When C4 Cr1 Hf1 Si2 (space group P3m1) is calculated with HSE06 hybrid DFT, the largest spin moment on one atom is 2.071 μB.
We ran DFT-LDA on Ca2MnO4 (dicalcium manganate) (space group Cmce) (remark: not the ground state) and found that its largest spin moment on one atom is 2.566 μB. In the lab, Ca2MnO4 (I41/acd) shows an ordered moment of 2.6 μB (for Mn, 1.5 K, neutron powder diffraction).
When cesium molybdenum fluoride (Cs2MoF6) (space group P-3m1) is calculated with HSE06 hybrid DFT, the largest spin moment on one atom is 1.717 μB.
When a thin (001)-oriented layer of Ce2S3 (cerium(III) sulfide) (~8 Å thick, outermost S replaced by O) is calculated with DFT (PBEsol), the largest spin moment on one atom is 0.843 μB.